When KAsSe2 (P1) is measured, the volume is 30.79 Å³/atom (diffraction). Calculations on KAsSe2 (space group Cc) with revPBE yield an average volume per atom of 37.9 Å^3/atom.

With r²SCAN, we obtain for Pd5Sn3 (space group Cmmm) an average volume per atom of 17.1 Å^3/atom.

Calculations on AgCu2Sn5 (space group Cm) with PBEsol yield an average volume per atom of 21.4 Å^3/atom.

Calculations on BaCuMnTe3 (space group Cmcm) with r²SCAN+rVV10 yield an average volume per atom of 27.8 Å^3/atom.

Calculations on Sc2HfO5 (space group C2/c) with r²SCAN yield an average volume per atom of 12.3 Å^3/atom.

Calculations on Sr2PdPtPb6 (space group Amm2) with HSE06 yield an average volume per atom of 29.2 Å^3/atom.

Calculations on Bi2Si3S9 (space group P63/m) with SevenNet-0+D3(BJ) (machine-learned potential) yield an average volume per atom of 25.6 Å^3/atom.

Calculations on Ba2SrMg (space group Cmmm) with PBEsol yield an average volume per atom of 47.7 Å^3/atom.

Calculations on gallium vanadate (GaVO4) (space group I-4) (at p = 4 GPa) with HSE06 yield an average volume per atom of 15.1 Å^3/atom.

With PBEsol, we obtain for Zr4Cu4Si3Ge (space group Pm) an average volume per atom of 15.3 Å^3/atom.

With r²SCAN+rVV10, we obtain for In4Al15BAs20 (space group P1) an average volume per atom of 23.1 Å^3/atom.

Calculations on Co6Zn2N (space group Fm-3m) with r²SCAN yield an average volume per atom of 10.7 Å^3/atom.

With PET-OMat-S (machine-learned potential), we obtain for RbVBr6 (space group C2/m) an average volume per atom of 37.1 Å^3/atom.

With r²SCAN, we obtain for HgGaAlS3Se (space group P1) (-3% biaxial strain parallel to (010)) an average volume per atom of 22.8 Å^3/atom.

With PET-MAD-S 1.6 (machine-learned potential), we obtain for Y3Pd2In3 (space group P-62m) (-2.4% biaxial strain in the (0001) plane) an average volume per atom of 23.0 Å^3/atom.

Experimentally, MgCO3 (R-3c) has a volume of 9.31 Å³/atom (diffraction). With r²SCAN, we obtain for magnesite (MgCO3) (space group R-3c) an average volume per atom of 9.3 Å^3/atom.